Within DFT-HSE06, AuPdF<sub>4</sub> [C2/c] is found to have a largest absolute integrated magnetization in any Pd atomic sphere of 0.83 μB and a largest absolute integrated magnetization in any F atomic sphere of 0.12 μB.
Ni<sub>2</sub>TiMg [P4/mmm] was studied in DFT-r2SCAN, where its bulk modulus K equals 114 GPa.
Within DFT-HSE06, MnTcBr6 [P-31m] is found to have a largest absolute integrated magnetization in any Mn atomic sphere of 4.49 μB and a largest absolute integrated magnetization in any Tc atomic sphere of 2.25 μB.
cadmium fluorosulfate (CdS<sub>2</sub>O<sub>6</sub>F<sub>2</sub>) [P-3] was studied in r2SCAN+rVV10, where its EFG V<sub>zz</sub> (Cd) equals -0.92 ×10²¹ V/m², its (V<sub>xx</sub> − V<sub>yy</sub>)/V<sub>zz</sub> at the Cd site equals 0.00, its EFG V<sub>zz</sub> (S) equals 8.11 ×10²¹ V/m², its (V<sub>xx</sub> − V<sub>yy</sub>)/V<sub>zz</sub> at the S site equals 0.00, its S quadrupolar coupling constant C<sub>Q</sub> (absolute value) equals 13.6 MHz and its S NQR frequency ν<sub>NQR</sub> (highest line) equals 6.80 MHz.
CaSr<sub>2</sub>Se<sub>3</sub> [Immm] was studied in r2SCAN+rVV10, where its elastic constant C<sub>44</sub> equals 24.4 GPa, its elastic constant C<sub>55</sub> equals 48.4 GPa and its elastic constant C<sub>66</sub> equals 24.5 GPa.
Within DFT-r2SCAN, FeNi<sub>2</sub>Ge [P4/mmm] is found to have an EFG V<sub>zz</sub> (Ge) of 2.68 ×10²¹ V/m², a (V<sub>xx</sub> − V<sub>yy</sub>)/V<sub>zz</sub> at the Ge site of 0.00, a Ge quadrupolar coupling constant C<sub>Q</sub> (absolute value) of 12.7 MHz and a Ge NQR frequency ν<sub>NQR</sub> (highest line) of 2.11 MHz.
Within r2SCAN+D3(BJ), a two-dimensional (2D) nanosheet of Mo<sub>2</sub>NbTa<sub>2</sub>S<sub>10</sub> [Cm] (layer number N = 1) is found to have an energy of cleavage of 0.47 J m-2.
Ga-site Ni in ordered Ga<sub>0.75</sub>Al<sub>0.25</sub>N [Cm] (2a (0, 0, 0)) was studied in DFT-HSE06, where its acceptor ionization energy (0/1−) equals 1.83 eV and its E<sub>CBM</sub> - E(0/1−) equals 1.90 eV.
δ-SnAu [P6<sub>3</sub>/mmc] was studied in MACE-MPA-0 (machine-learned potential), where its average volume per atom equals 23.8 A^3/atom. Experiment gives it a volume of 22.35 Å³/atom (diffraction).
Tl-site K in thallium formate (TlHCO<sub>2</sub>) [Pnna] (assuming phase equilibrium with the bulk decomposition products) was studied in r2SCAN with HSE06 band edges (remark: further charges may be stable), where its E<sub>form</sub> at the VBM (q = 0) equals 0.37 eV.
Y2Pd4InSn3 [P-4m2] was studied in DFT-r2SCAN, where its first-neighbor distance r(Pd–Sn) equals 2.55 Å, its first-neighbor distance r(Pd–In) equals 2.69 Å and its first-neighbor distance r(Y–Sn) equals 3.36 Å.
Within DFT-r2SCAN, Sr3IrN3 [P63/m] is found to have a calculated SOC-corrected band gap of 0.00 eV.
Within DFT-r2SCAN, In<sub>3</sub>IrY<sub>4</sub> [P4/mmm] is found to have a Drude plasma energy ħΩ_p of 3.77 eV, an rms Fermi velocity ⟨v_F²⟩^(1/2) of 5.43 ×10⁵ m/s, a bulk resistivity × electron mean free path of 20.3 ×10⁻¹⁶ Ω m², a minimum plasma energy ħω_p of 2.60 eV, a ħω_p (max) of 4.23 eV and a ρ<sub>0λ</sub> along the best axis of 16.4 ×10⁻¹⁶ Ω m².
CaSbO<sub>2</sub>At [Cmcm] was studied in DFT-r2SCAN, where its 6p-projected electron count per At site in the occupied bands equals 5.6 and its DOS-weighted average of E − E<sub>VBM</sub> over occupied At 6p states equals -1.75 eV.
Within DFT-r2SCAN, TmY7Ac8O24 [P1] is found to have a static dielectric constant ε<sub>0</sub> of 29.0.
BaSr5Si2O10 [Fmm2] was studied in DFT-r2SCAN, where its average volume per atom equals 14.7 A^3/atom.
IrTc [P-6m2] was studied in DFT-r2SCAN, where its first-neighbor distance r(Tc–Ir) equals 2.69 Å.
SnKRbSe<sub>3</sub> [P-1] was studied in r2SCAN+rVV10, where its K quadrupolar coupling constant C<sub>Q</sub> (absolute value) equals 0.946 MHz, its K NQR frequency ν<sub>NQR</sub> (highest line) equals 0.490 MHz, its EFG V<sub>zz</sub> (Sn) equals 12.0 ×10²¹ V/m² and its (V<sub>xx</sub> − V<sub>yy</sub>)/V<sub>zz</sub> at the Sn site equals 0.98.
InAg<sub>2</sub>AuSc<sub>4</sub> [R-3m] was studied in DFT-HSE06, where its calculated electronic band gap equals 0.00 eV.
Au<sub>6</sub>Pd<sub>5</sub>Rh [Immm] was studied in DFT-r2SCAN, where its DOS(E<sub>F</sub>) equals 0.73 per eV per atom.
Within r2SCAN+rVV10 with HSE06 band edges, Cu on Mg's site in Cu2MgGeTe4 [I-42m] is found to have an acceptor ionization energy (0/1−) of 0.05 eV and an E<sub>CBM</sub> - E(0/1−) of 0.83 eV.
NbGe2 on GaAs(001) was studied in DFT-r2SCAN, where its interface energy per unit area equals 1.14 J m-2.
amorphous Sb17Ge5Se78 was studied in r2SCAN+rVV10 (remark: a learned potential made the glass; this method failed its lab check; its conductivities tend to be low), where its thermal conductivity (Allen-Feldman, 300 K) equals 0.137 W/(m K) and its thermal diffusivity α at room temperature equals 0.106 mm²/s.
TlTh<sub>2</sub> [I4/mcm] was studied in DFT-r2SCAN, where its shear modulus G equals 28 GPa and its Young's modulus E equals 74 GPa.